First-principles data

| Formula | Space group | Case | Method | Remark | Result | experiment |
|---|---|---|---|---|---|---|
| V₄SiTe₄S₄ | #216 | - | r2SCAN and PBEsol+U | - | maximum longitudinal piezoelectric stress coefficient 0.03 C/m2; max. longitudinal piezo coefficient d 0.4 pC/N; maximum piezoelectric strain constant in shear 0.8 pC/N; absolute value of the hydrostatic piezoelectric charge coefficient 0.0 pC/N; maximum longitudinal piezoelectric voltage coefficient g33* 3.4 mV m/N; largest squared thickness coupling factor 0.0 % | - |
| Sr₃AuAl₃Ge₂ | #189 | - | DFT-r2SCAN | - | resistivity × MFP, worst axis 54.4 ×10⁻¹⁶ Ω m² | - |
| BeI2 | Ibam | - | HSE06+D3 | - | volume per atom 31.9 Å³/atom | volume = 34.29 Å³/atom (diffraction) |
| potassium tetrachromate | #7 | - | DFT-r2SCAN | - | compression modulus 16 GPa | - |
| ScNbCo₂Sb₂ | #31 | (110) face, film thickness 11.3 Å | SOGGA | - | surface electron affinity 3.79 eV | - |
| TiAsO₄F | #12 | fixed HfAsO₄F cell | SCAN | - | calculated band gap 3.18 eV | - |
| Cd(0001) on TaN-ended TaN(0001) (ε-TaN structure) | - | - | r2SCAN+rVV10 | - | interface separation energy 1.25 J/m^2; adhesion energy Wad (capped at twice the metal's surface energy) 0.92 J/m^2; contact angle (CA) 0 deg; interfacial separation 2.56 Å | - |
| YbAl₃AmO₇ | #35 | - | DFT-r2SCAN | - | Yb-site μ_spin magnitude (incl. SOC) 0.35 Bohr magnetons; Am-site μ_spin magnitude (incl. SOC) 5.72 Bohr magnetons; net spin moment with SOC 5.96 μB per formula unit | - |
| Ti₅Co₂ | #15 | at 10 gigapascals | HSEsol | - | calculated band gap 0.00 eV | - |
| FeGaRuO₆ | #163 | for T = 600 K | r2SCAN+U | - | frequency at which the normalised accumulated lattice thermal conductivity reaches 50% 72 cm-1; frequency at which the normalised accumulated lattice thermal conductivity reaches 90% 191 cm-1 | - |
| ScZrRuCu | P4mm | - | DFT-r2SCAN | - | ε2^inter(3 eV) 11; ε2^inter(5 eV) 11 | - |
| Sc3Zr3RhTe2 | P-62m | - | DFT-r2SCAN | - | Vzz(Sc) -3.48 ×10²¹ V/m²; asymmetry parameter of the electric field gradient at Sc 0.61; Sc quadrupolar coupling constant CQ (absolute value) 18.5 MHz; highest nuclear quadrupole resonance frequency of scandium 3.81 MHz; Vzz(Zr) -5.79 ×10²¹ V/m²; asymmetry parameter of the electric field gradient at Zr 0.42 | - |
| amorphous Si₀.₆₅Al₀.₃₅O₀.₆₈N₀.₇₆ | - | - | r2SCAN+rVV10 | a learned potential made the glass | mass density 2.87 g cm⁻³ | - |
| TbPd₂Ge₂ | #139 | neutral vacancy on the Pd sublattice, Pd-rich limit | DFT-r2SCAN | - | unrelaxed defect formation energy 1.52 eV; change in total magnetic moment excluding 4f moments 0.0 Bohr magnetons | - |
| CrGeS₃ | #11 | for T = 300 K | r2SCAN+rVV10 | - | phononic part of the thermal conductivity for heat flow along the crystallographic a axis 9.6 W m⁻¹ K⁻¹; b-axis lattice thermal conductivity 14 W m⁻¹ K⁻¹; κL,c 1.4 W m⁻¹ K⁻¹ | - |
| TaWPd₆ | #25 | - | DFT-r2SCAN | - | unscreened intraband plasma energy 3.66 eV; smallest principal Drude plasma energy ħω_p 2.67 eV; lowest bulk plasmon energy 9.54 eV; solar absorptance αs (opaque) 42 %; T_lum (film thickness 10 nm) 14 %; hyperbolic window width 0.00 eV | - |
| CsRb2TlBr4 | P2/m | - | r2SCAN+rVV10 | - | conduction-band effective mass along b 0.42 mₑ; electron effective mass along a direction 17° from the reciprocal axis c* 0.66 mₑ; conduction-band effective mass at 17° from the a axis 1.6 mₑ | - |
| Ba3Co3(TeO6)(PO4)2 | P321 | - | DFT-HSE06 | - | optical permittivity ε_opt 3.14; optical refractive index 1.77; birefringence 0.042; sub-bandgap reflectance 0.077; electronic polarizability αe 33.0 Å³ per formula unit | - |
| orthorhombic diantimony triselenide | - | n-type conduction | PBEsol on HSE06 bands + SOC | Along at least one direction, the mobility isn't converged | band-edge effective density of states at T = 300 K 2.1 ×10¹⁹ per cm³; modelled thermoelectric power at 1 × 10¹⁸ carriers/cm³ and 300 K -450 μV K⁻¹; modeled maximum power factor at 300 K 7.9 μW/(cm K²); optical permittivity ε_opt 15.0; εs 71.7; phonon cutoff energy 28 meV | - |
| NbNi₆Si | #221 | - | DFT-PBEsol | - | ρ 8.79 g cm⁻³; ΔE vs. competing phases 53 meV per atom; density of states at the Fermi level 0.52 per eV per atom | - |
| germanium(IV) selenide | #137 | - | DFT-r2SCAN | - | energy at which optical absorption first reaches 10 per micrometre 2.792 eV; spectral reflectance at 589 nm 25.11 %; refractive index n (λ = 589 nm) 2.991; k at 589 nm 0.217; refractive index n (λ = 193 nm) 1.876; k at 193 nm 1.757 | GeSe2 (phase not stated): refractive index = 2.65 (at 589 nm, least principal value) |
| LaCuMg₂Se₄ | #63 | - | DFT-r2SCAN | - | ∂Eg/∂p -8.3 meV/GPa; calculated derivative of the band gap with respect to ln V 0.56 eV; calculated volume deformation potential of the minimum direct band gap -0.06 eV; B 66.7 GPa | - |
| TmCuW₂O₈ | #13 | for T = 300 K | DFT-r2SCAN | - | cubic anharmonicity of the forces at classical thermal amplitudes as a percentage of the harmonic term 16; 4ph percentage of the scattering rate of heat-carrying modes 11; percentage of κ_lat carried by phonon coherences 26 | - |
| hafnium zirconate | #7 | Ta substituting for Hf paired with Sr substituting for Hf, atomically ordered alloy | DFT-HSE06 | Sr_Hf–Ta_Hf(-6) can rearrange into a lower defect; some electrons of Sr_Hf–Ta_Hf(-6) may be the host's own; Sr_Hf–Ta_Hf(-6) may not be converged | spin magnetic moment in the -6 charge state 1 Bohr magnetons | - |